Calculated properties

Within r²SCAN, KInAs2O7 (P-1, #2) is found to have an electron mass (at 16° from c) of 0.44 m_e, an electron mass (at 11° from a) of 0.46 m_e and an electron mass (at 12° from the normal to the ac plane) of 0.47 m_e.
Within r²SCAN, Pd9Cu2Te (P4/mmm, #123) is found to have a net moment of 0.06 μB per atom.
Ga2V2O7 (C2/c) was studied in r2SCAN+U and HSE06, where its strongest infrared line equals 603 cm-1, its strongest infrared line's intensity equals 2045 km/mol, its total infrared intensity equals 12681 km/mol and its highest polar longitudinal frequency equals 958 cm-1.
C13H13FN2OS (P-1, #2) was studied in r2SCAN+rVV10, where its elastic constant (C24) equals 3.3 GPa, its elastic constant (C25) equals -0.9 GPa, its elastic constant (C26) equals -2.9 GPa, its elastic constant (C34) equals -3.9 GPa, its elastic constant (C35) equals 0.1 GPa and its elastic constant (C36) equals -0.2 GPa.
Within HSE06, zincblende MgTe (uniaxially strained by +2% along [110]) is found to have a theoretical band gap of 3.17 eV. Experimentally, unstrained MgTe (F-43m) has a band gap of 3.6 eV.
Au vacancy in BaSr4Au2O8 (I4/mmm) (in the growth that favours it most) was studied in r2SCAN with HSE06 band edges, where its formation energy with Fermi level at valence band top (charge +3) equals 2.02 eV, its formation energy with Fermi level at valence band top (charge +2) equals 2.23 eV, its formation energy with Fermi level at valence band top (charge +1) equals 3.50 eV, its formation energy with Fermi level at valence band top (charge 0) equals 4.34 eV, its formation energy with Fermi level at valence band top (charge -1) equals 5.86 eV and its formation energy with Fermi level at valence band top (charge -2) equals 7.45 eV.
Within r²SCAN, LaCo2As2 (I4/mmm) is found to have a rms displacement at 298 K (La, c) of 0.084 Å, a rms displacement at 298 K (La, perpendicular to c) of 0.073 Å, a rms displacement at 298 K (Co, c) of 0.100 Å, a rms displacement at 298 K (Co, perpendicular to c) of 0.075 Å, a rms displacement at 298 K (As, c) of 0.085 Å and a rms displacement at 298 K (As, perpendicular to c) of 0.074 Å.
A (011)-oriented surface of SrZn2 (Imma, #74) (outermost layer Sr, subsurface Zn) was studied in r²SCAN, where its tensile surface stress averaged over directions equals 0.9 N/m.
ordered Sn0.5Ge0.25Si0.25 (C2, #5) (uniaxially strained by -1.2% along [100]) was studied in GFN1-xTB (tight binding), where its volume equals 27.3 Å³ per atom.
Within HSE06 + SOC, negative charge carriers (e⁻) in BaAl2Se4 (Cccm, #66) is found to have a Seebeck coefficient at 300 K (doping 1e+18 per cm³) of -411 μV/K, a Seebeck coefficient at 300 K (doping 1e+19 per cm³) of -220 μV/K and a Seebeck coefficient at 300 K (doping 1e+20 per cm³) of -76 μV/K.
Mg6Pt5Zn (P2/m) was studied in r²SCAN, where its resistivity times mean free path along worst axis equals 21.8 ×10⁻¹⁶ Ω m².
Within HSE06, Ni2Ta11Se8 (Pnnm) is found to have a sizes of the largest moments within atomic spheres (Ni) of 0.27 μB and a sizes of the largest moments within atomic spheres (Ta) of 0.17 μB.
Sc2C (Fd-3m, #227) was studied in r²SCAN, where its bulk over shear modulus equals 1.58, its longitudinal sound speed equals 7.17 km/s, its transverse sound speed equals 4.21 km/s, its mean sound speed equals 4.66 km/s, its Debye temperature equals 533 K and its minimum lattice thermal conductivity equals 1.3 W/(m K).
Within MVS, TiMnFePt (Pmmm, #47) (uniaxially strained by -1.2% along [001]) (remark: doubtful) is found to have a density of states within about 0.2 eV of the Fermi level of 0.561 states/eV per atom, a mean Fermi velocity of 2.857 10⁵ m/s, a spin polarisation near the Fermi level of -81.99 % and a largest spin moment on one atom of 3.414 μB.
ZnSeO3·H2O (P21/c, #14) was studied in r2SCAN+rVV10, where its vibrational free energy (50 K) equals 128 meV/atom, its vibrational free energy (100 K) equals 126 meV/atom, its vibrational free energy (200 K) equals 117 meV/atom, its vibrational free energy (298 K) equals 102 meV/atom, its vibrational free energy (600 K) equals 24 meV/atom and its vibrational free energy (1000 K) equals -128 meV/atom.
An oxygen-on-fluorine substitution (O_{F}) in SrYF5 (C2/c, #15) (Wyckoff site 4e at 0, 0.88, 0.25, growth conditions giving the lowest defect formation energy) was studied in r2SCAN with HSE06 band edges, where its formation energy with Fermi level in mid gap equals 1.06 eV.